Calculated properties

r2SCAN+rVV10 gives C8H6CdCl2N4 (space group Cmcm) a volume of 12 Å³ per atom. Experimentally, it has a volume of 12.29 Å³/atom (223 K, diffraction).
DFT-r2SCAN gives NiPtIn4 (space group P4/mmm) a volume of 21 Å³ per atom.
r2SCAN+rVV10 gives GeSi2As3 (space group Cm) a volume of 23 Å³ per atom.
DFT-r2SCAN gives orthorhombic HfMnMgS4 (space group Imma, #74) a volume of 21 Å³ per atom.